Within r²SCAN+rVV10, P42/mnm MoO2(100) on P63mc ZnS(10-10) [4H polytype] (remark: this method failed a lab check: work of separation) is found to have an interfacial work of separation of 0.49 J m⁻².
Within r²SCAN, Au2SnSb in P-6m2 (remark: doubtful) is found to have a mean Fermi velocity ⟨vF⟩ of 8.457 10⁵ m/s.
Within r²SCAN with spin–orbit coupling, mobile electrons in Ba2ZnO3 in C2/c, monoclinic is found to have a maximum S²σ/τ at room temperature of 2.6 ×10¹⁰ W/(m K² s), a maximum S²σ/τ at 600 K of 7.2 ×10¹⁰ W/(m K² s) and a maximum S²σ/τ at 900 K of 13 ×10¹⁰ W/(m K² s).
Ca2CuAuN in P4/mmm was studied in r²SCAN, where its average volume per atom equals 18.3 Å3/atom.
Within r²SCAN, BaPd2Sb2 in P4/nmm, tetragonal is found to have an unscreened Drude plasma energy of 4.07 eV, a minimum unscreened plasma energy over polarizations of 1.75 eV, a −ε′/ε″ (633 nm) of 0.66, an absorptance averaged over the solar spectrum in the opaque limit of 42 %, a light transmittance τv of a 10 nm layer of 58 % and an absorptive part ε2 of the interband dielectric function averaged from 800 to 2500 nm of 28.
Within r²SCAN+rVV10, Cs2CrAs2 in Ibam is found to have a μ0M of 0.13 T and a spin polarization P at the Fermi energy of 100 %.
Within r²SCAN with spin–orbit coupling, Ag2HgGeSe2S2 in Fmm2, orthorhombic (remark: The undoped crystal's own electrons and holes change the coefficient by 10 μV/K or more up to 10¹⁸ per cm³ at 300 K, up to 10¹⁹ at 600 K and up to 10²⁰ at 900 K, and the second set's often at heavier doping and lower temperature too. Those values, of which some even have their sign reversed, hang on the gap, and on giving electrons and holes the same relaxation time. r2SCAN usually makes a gap too narrow. HSE06 gives these bands a gap of 0.82 eV) is found to have an intrinsic Seebeck coefficient along the c axis at room temperature of -319 μV/K, an intrinsic Seebeck coefficient along the c axis at 600 K of -170 μV/K and an intrinsic Seebeck coefficient along the c axis at 900 K of -128 μV/K.
Within r²SCAN, Sc3SnO in P4/mbm is found to have a density of electronic states at εF of 0.60 per eV per atom.
HfNi2B2 in I4/mmm, tetragonal was studied in GGA-PBEsol, where its average volume per atom equals 10.0 Å3/atom.
TbSnGe in Cmcm, orthorhombic was studied in r²SCAN, where its average volume per atom equals 23.9 Å3/atom.
Within HISS+SOC, Rb2TlI3 in Immm is found to have a frequency of the lowest Γ-point optical mode (negative values denote imaginary frequencies) of 14.02 cm⁻¹.
AgBiOS in Pcca, orthorhombic was studied in r²SCAN, where its spontaneous polarization equals 0.0 μC/cm².
Within r²SCAN+rVV10 with HSE06 band edges, the TeO3(10-11)/Si(111) interface is found to have a VBO (TeO3 relative to Si) of -2.53 eV and a CBO (TeO3 relative to Si) of -0.500 eV.
Within optB86b-vdW, BeHg2PbS4 in P-42m, tetragonal is found to have an optical transition energy (median) of 3.813 eV.
A neutral F interstitial defect in Ge8S3SeTe4 in P1, triclinic (32-atom simulation cell, with respect to the elemental phases) was studied in LDA (remark: doubtful: it includes the strain energy of another functional's geometry), where its defect formation energy equals -2.59 eV.
ThGe2 in Cmcm was studied in r²SCAN, where its density of electronic states at εF equals 0.33 per eV per atom.
Within r²SCAN, TaSbO in P21/c, monoclinic is found to have an average distance from the Sb site to its 4 nearest neighbors of 2.898 Å.
YOCl in R-3m was studied in r²SCAN+rVV10, where its shear elastic modulus equals 22.5 GPa, its Young's modulus equals 57.4 GPa, its Poisson ratio equals 0.28, its crystallographic density Dx equals 4.05 g/cm3, its incompressibility K equals 33.7 GPa and its universal anisotropy index (5G_V/GR + KV/KR − 6) equals 3.9.
Ba6PtCuAu2 in R3 was studied in r²SCAN, where its average QTAIM charge of Ba equals 1.04 e, its average QTAIM charge of Pt equals -1.83 e, its average QTAIM charge of Cu equals -1.32 e and its average QTAIM charge of Au equals -1.54 e.
Within r²SCAN, MgRu2Ge in Cmcm is found to have an average QTAIM charge of Mg of 1.59 e, an average QTAIM charge of Ru of -0.84 e and an average QTAIM charge of Ge of 0.09 e.
Within r²SCAN, YPd3 in I4/mmm, tetragonal is found to have an average volume per atom of 17.3 Å3/atom. When YPd3 (Pm-3m) is measured, the volume is 16.83 Å³/atom (diffraction).
Mg3V2O5 in C2/m, monoclinic was studied in r²SCAN+U, where its highest magnetic moment on any atom equals 2.18 μB, its μ0M equals 0.00 T and its min(E_non-FM) − EFM equals -212 meV per magnetic atom.
Within r²SCAN, a NbCo2B(001) slab in P21/c, monoclinic (top layer Nb, then B) is found to have an outward shift δz of outer Nb atoms with respect to mid-slab of -0.20 Å.
Within r²SCAN+rVV10 with HSE06 band edges, a Se self-interstitial in Y2ZnSe4 in Fd-3m, cubic is found to have a (1+/2+) defect level above the top of the valence band of 0.21 eV, a (1+/2+) defect level below the bottom of the conduction band of 0.84 eV, a (0/1+) defect level above the top of the valence band of 0.36 eV and a (0/1+) defect level below the bottom of the conduction band of 0.70 eV.